Computed values

- rhombohedral MgSe (magnesium selenide) [R3m, rhombohedral]: PBEsol mean atomic volume 26.1 Å3/atom
- orthorhombic Pb₂SnO₄ (lead-tin yellow type I) [Pbam, orthorhombic]: r2SCAN+rVV10 mean atomic volume 17.1 Å3/atom
- orthorhombic Cs₂RuO₄ (cesium ruthenate) [Pnma, orthorhombic]: r²SCAN mean atomic volume 22.6 Å3/atom
- tetragonal ordered Sr₂.₅Ca₀.₅SiO₅ [P4cc, tetragonal]: HSE06 mean atomic volume 14.9 Å3/atom
- trigonal Ca₂GeS₃ [P3̄m1, trigonal]: MS1 mean atomic volume 22.6 Å3/atom
- monoclinic Sn₃AgNi₂Pd₆ [C2/m, monoclinic]: SevenNet-l3i5 (machine-learned potential) mean atomic volume 16.2 Å3/atom
- tetragonal InKBrCl [P4mm, tetragonal]: r2SCAN+rVV10 mean atomic volume 33.1 Å3/atom
- tetragonal Ni₅Co₄Fe₄ [I4/m, tetragonal]: r²SCAN mean atomic volume 11.0 Å3/atom
- monoclinic C₆Cl₄O₂ [P2₁/c, monoclinic], pressure: 3 GPa: r2SCAN+rVV10 mean atomic volume 14.3 Å3/atom [observed: C6Cl4O2 (P21/c) at ambient pressure: volume 16.71 Å³/atom (123 K, diffraction)]
- Na6Ca3Mn(CO3)6F2 [P1]: r2SCAN+U mean atomic volume 12.0 Å3/atom
- SrNb2O6 [P-31m], -0.8% biaxial strain in the (0001) plane: r²SCAN mean atomic volume 14.3 Å3/atom [observed: unstrained SrNb2O6 (P21/c): volume 13.18 Å³/atom (diffraction)]
- WSb2O6 [Pc]: HSE06 mean atomic volume 14.5 Å3/atom [observed: WSb2O6 (P-1): volume 14.04 Å³/atom (295 K, diffraction)]